First-principles data

* MoMn2Al5 [I4/mmm], -3% uniaxial strain along [100]: DFT (r2SCAN) c-axis length 15.63 Å, mass density 5.045 g/cm3, mean nearest-neighbor separation 2.613 Å, d_min(Al–first shell) 2.590 Å, longest Al–neighbour distance in the first coordination sphere 2.858 Å, mean transverse strain ε_trans 1.087 %
* CaSrBr₂ [R3̄m], +1.5% strain applied along the [11̄00] axis: DFT (r2SCAN) c-axis length 29.22 Å, mass density 2.934 g/cm3, mean nearest-neighbor separation 3.080 Å, d_min(Br–first shell) 3.046 Å, longest Br–neighbour distance in the first coordination sphere 3.180 Å, mean transverse strain ε_trans -0.348 %
* 1T-SnSe2 [P-3m1], +1.5% biaxial strain in the (10-10) plane: HSE06+D3 c-axis length 6.517 Å, mass density 5.541 g/cm3, mean nearest-neighbor separation 2.689 Å, d_min(Sn–first shell) 2.689 Å, longest Sn–neighbour distance in the first coordination sphere 2.715 Å, out-of-plane strain normal to (101̄0) -0.458 %; vs experimental value: unstrained SnSe2 (CdI2-type layered, P-3m1): c = 6.12 Å (single crystal, XRD); unstrained SnSe2 (trigonal, P-3m1): density = 6.01 g/cm³